DFT results

We ran r²SCAN on orthorhombic CdSiAsP in I2₁2₁2₁ and found that its total magnetic moment per atom is 0.00 Bohr magnetons per atom.

We ran r²SCAN on cubic TlPdSi in P2₁3 and found that its total magnetic moment per atom is 0.00 Bohr magnetons per atom.

When CoSnF4 in P-1 is calculated with r²SCAN+U, the total magnetic moment per atom is 0.00 Bohr magnetons per atom.

We ran r²SCAN on monoclinic CdLiKO₂ in C2/m and found that its total magnetic moment per atom is 0.00 Bohr magnetons per atom.

When HoCoGa5 in P4/mmm is calculated with r²SCAN (remark: 4f moments left out), the total magnetic moment per atom is 0.00 Bohr magnetons per atom.

When Pb2SbF7 in Fmm2 is calculated with r²SCAN, the total magnetic moment per atom is 0.00 Bohr magnetons per atom.

When rhombohedral TaInO₃ in R3m is calculated with r²SCAN, the total magnetic moment per atom is 0.00 Bohr magnetons per atom.

We ran r²SCAN+U on orthorhombic bismuth chromite and found that its total magnetic moment per atom is 0.00 Bohr magnetons per atom. When BiCrO3 (C2/c) is measured, the saturation moment per atom is 0.01 μB (in a saturating field, approximate weak net moment of antiferromagnet, below 120 K).

When tetragonal AlMn₄Ta₃ in P4/mmm is calculated with r²SCAN, the total magnetic moment per atom is 0.70 Bohr magnetons per atom.

When orthorhombic gallium ferrite in Pna2₁ is calculated with r²SCAN+U, the total magnetic moment per atom is 0.00 Bohr magnetons per atom. When it is measured, the saturation moment per atom is 0.09 μB (orthorhombic Pc2_1n, ceramic, 5 K, vibrating sample magnetometry).

When ZnAs in Pbca is calculated with r²SCAN, the total magnetic moment per atom is 0.00 Bohr magnetons per atom.

We ran r²SCAN+U on Mn3Al2Si3O12 in Ia-3d (remark: the magnetic order is undecided) and found that its total magnetic moment per atom is 0.00 Bohr magnetons per atom.

We ran GGA-PBEsol on tetragonal Zn₃Pt₁₂Cr in P4/mmm (-0.5% biaxial strain in the (001) plane) and found that its total magnetic moment per atom is 0.12 Bohr magnetons per atom.

We ran r²SCAN on TiCo2Be in Fm-3m and found that its total magnetic moment per atom is 0.00 Bohr magnetons per atom.

We ran r²SCAN on tetragonal Al₃GaLa in I4mm and found that its total magnetic moment per atom is 0.00 Bohr magnetons per atom.

We ran r²SCAN on rhombohedral Np₂O₄F in R-3m and found that its total magnetic moment per atom is 0.71 Bohr magnetons per atom.

When orthorhombic SnFeMn in Cmcm is calculated with r²SCAN, the total magnetic moment per atom is 0.00 Bohr magnetons per atom.

When rhombohedral Mn₃Na₂Cl₈ in R-3m is calculated with r²SCAN+U, the total magnetic moment per atom is 0.00 Bohr magnetons per atom.

When hexagonal AgPd₃AuNi in P-6m2 is calculated with GGA-PBEsol, the total magnetic moment per atom is 0.18 Bohr magnetons per atom.

When FeNi14Ir in Amm2 is calculated with r²SCAN, the total magnetic moment per atom is 0.87 Bohr magnetons per atom.

When monoclinic NbInF₈ in P2₁/c is calculated with r²SCAN+rVV10, the total magnetic moment per atom is 0.00 Bohr magnetons per atom.

We ran r²SCAN+rVV10 on monoclinic Sc₃Te₄ in C2/m and found that its total magnetic moment per atom is 0.00 Bohr magnetons per atom.

We ran r²SCAN+rVV10 on Cu6InP3 in Pmm2 and found that its total magnetic moment per atom is 0.00 Bohr magnetons per atom.

We ran r²SCAN on V3RhN in Pm-3m and found that its total magnetic moment per atom is 0.00 Bohr magnetons per atom.